DFT results

crystal; space group; system; functional; remark; result; experiment
orthorhombic yttrium iron carbide YFeC2(100); Amm2; -; DFT-r2SCAN; -; workfunction 2.10 eV; -
NiPt; P4/mmm; on the lattice of RuPt; HSEsol; -; "density of states within about 0.2 eV of the Fermi energy 0.400 states/eV per atom; spin polarization near E_F -40.89 %; largest on-site spin moment 1.284 Bohr magnetons"; unstrained Ni0.5Pt0.5 (alloy, Fm-3m): ordered moment = 0.28 μB (for Ni, magnetic diffuse neutron scattering)
hexagonal Hf-Cr-Ga compound Hf6CrGa2; P-62m; -; DFT-r2SCAN; -; "plasma frequency 2.22 eV; root-mean-square Fermi velocity 2.46 ×10⁵ m/s; ρ_0 × λ 26.8 ×10⁻¹⁶ Ω m²; smallest principal plasma frequency 1.67 eV; largest principal plasma frequency 3.03 eV; resistivity–mean free path product along the best axis 16.5 ×10⁻¹⁶ Ω m²"; -
I-42d ZnSnAs2(100) on C2/m Ga2O3(100); -; -; r2SCAN+rVV10; -; "ideal work of separation 0.565 J m-2; shortest nearest-neighbour distance across the interface 2.09 Å; interface dipole -0.347 eV"; -
LiInSe2; R-3m; -; DFT-r2SCAN; -; "elastic tensor component C11 106 GPa; elastic tensor component C12 29.7 GPa; elastic tensor component C13 19.0 GPa; elastic tensor component C33 69.7 GPa; elastic tensor component C44 22.1 GPa; elastic tensor component C14 -1.6 GPa"; -
orthorhombic chromium molybdenum oxide CrMoO4; Cmm2; -; DFT-r2SCAN; -; E_form -2.25 eV per atom; -
triclinic CdC2O4·3H2O; P-1; -; r2SCAN+rVV10; -; P_sp 0.0 μC/cm2; -
Pb2SSe; C2/m; -2% biaxial strain in the (001) plane; DFT-PBEsol; -; calculated band gap 0.00 eV; unstrained PbS0.5Se0.5 (alloy, Fm-3m): band gap = 0.33 eV (300 K)
trigonal silver magnesium fluoride AgMgF6; P-31c; -; DFT-r2SCAN; -; "convex hull distance ΔE_hull 40 meV per atom; cohesive energy (E_coh) 3.22 eV per atom; theoretical density 4.20 g/cm^3"; -
hexagonal Sn3PdIrRhLa3; P-6; -; DFT-r2SCAN; -; "La 5d PDOS at E_F (states/eV/La atom) 0.59; La 4f PDOS at E_F (states/eV/La atom) 0.080; Rh 4d PDOS at E_F (states/eV/Rh atom) 0.48; Ir 5d PDOS at E_F (states/eV/Ir atom) 0.44; Pd 4d PDOS at E_F (states/eV/Pd atom) 0.15; Sn 5s PDOS at E_F (states/eV/Sn atom) 0.017"; -
hexagonal ZnKSF; P63mc; -; r2SCAN shifted to the HSE06 gap; -; "n_o(589 nm) 1.98; refractive index along the c axis at 589 nm 1.73"; -
Ni4Nb2O9; Pbcn; gap: HSE06, wavelength: 193, period: 100, width: 30, height: 150; Meep, on r2SCAN+U with the gap of HSE06; -; "wire-grid extinction ratio (ER) at λ = 193 nm 38.3 dB; wire grid polarizer transmission (193 nm) 25 %"; -
orthorhombic Ca-Ni-Ga compound CaNi2Ga3; Cmcm; -; DFT-r2SCAN; -; E_form -0.51 eV per atom; -
orthorhombic scandium gold nitride Sc3AuN; Imma; -; DFT-r2SCAN; -; "intensity reflection coefficient at 450 nm 37 %; intensity reflection coefficient at 550 nm 40 %; intensity reflection coefficient at 633 nm 38 %; intensity reflection coefficient at 650 nm 38 %"; -
triclinic Cu2SnV3P6O24; P1; -; r2SCAN+U; -; magnetization 0.079 T; -
Sc2Hf5Zr4; C2/m; -; DFT-r2SCAN; -; E_form 0.08 eV per atom; -
ScGe2; Cmcm; +2.4% uniaxial strain along [001]; DFT-r2SCAN; -; "density of states within about 0.2 eV of the Fermi energy 0.372 states/eV per atom; energy relative to the unstrained structure 5.029 meV per atom; uniaxial stress (+ tensile, − compressive) 3.674 GPa"; -
Ti3CuAl2; P4/mmm; -; HSE12; -; calculated band gap 0.00 eV; -
monoclinic NaHSO4·H2O; Cc; -; r2SCAN+SOC; -; "valence-band spin splitting 0.00 meV; energy separation of the spin-split conduction bands 0.00 meV"; -
monoclinic ZrAgCsSeS2; P21/m; -; r2SCAN+rVV10; -; "electron m* (∥ b) 0.43 m_0; m_e* (6° from a*) 1.8 m_0; electron mass 6° off the c-axis 4.1 m_0"; -
triclinic C24H40FeN2O4; P-1; -; r2SCAN+rVV10; -; "nitrogen 2p occupation number per atom 3.8; barycentre of the filled part of the N 2p band referenced to the valence band edge E_v -7.91 eV; hydrogen 1s occupation number per atom 0.7; barycentre of the filled part of the H 1s band referenced to the valence band edge E_v -6.14 eV; iron 3d occupation number per atom 6.7; barycentre of the filled part of the Fe 3d band referenced to the valence band edge E_v -0.60 eV"; -
orthorhombic La-Pt-Ga compound La2Pt2Ga; Cmmm; -; DFT-r2SCAN; -; "nearest-neighbour bond length d(Pt–Ga) 2.63 Å; nearest-neighbour bond length d(La–Pt) 2.98 Å"; -
tetragonal Sc4CSb2; I4/mmm; -; DFT-r2SCAN; -; "nearest-neighbour bond length d(Sc–C) 2.22 Å; nearest-neighbour bond length d(Sc–Sb) 2.99 Å"; -
tetragonal Ce-Au-Ga compound CeAuGa3; I4mm; -; r2SCAN+rVV10; the magnetic order is undecided; magnetization M 0.00 μB per atom; -
rhombohedral cesium scandium tungsten oxide Cs2ScW3O12; R-3m; -; DFT-HSE06; -; calculated band gap 0.00 eV; -
orthorhombic Ru-Au-Al compound Ru2AuAl3; Cmmm; -; DFT (LDA); -; density of states within about 0.2 eV of the Fermi energy 0.214 states/eV per atom; -
Ba2Mg2MnF10; C2/m; -; r2SCAN+U; without LO-TO splitting; highest optical phonon frequency at Γ 523 cm-1; -
tetragonal copper gold oxide CuAu2O4; I41/a; -; r2SCAN+U; the magnetic order is undecided; "maximum local moment m_max 0.67 Bohr magnetons; magnetization 0.14 T; min(E_non-FM) − E_FM 1 meV per magnetic atom"; -
monoclinic Cd2Si2As3P; C2; -; r2SCAN+SOC; -; n_i at 900 K 8e+15 per cm³; -
orthorhombic chromium titanium oxide Cr2TiO4; Fddd; neutral O_i, 28-atom supercell, referenced to the pure elements; DFT (LDA); doubtful: it includes the strain energy of another functional's geometry; defect formation energy -3.29 eV; -
trigonal calcium platinum silicide Ca2Pt7Si12; P-3; -; DFT-r2SCAN; -; "platinum 5d occupation number per atom 8.9; occupied Pt 5d band centre relative to E_F -4.89 eV; silicon 3p occupation number per atom 2.8; occupied Si 3p band centre relative to E_F -4.58 eV"; -
ω-Al7Cu2Rh; -; -; DFT-r2SCAN; -; "average partial charge on rhodium by Bader partitioning -5.11 e; average partial charge on copper by Bader partitioning -1.86 e; average partial charge on aluminum by Bader partitioning 1.26 e"; -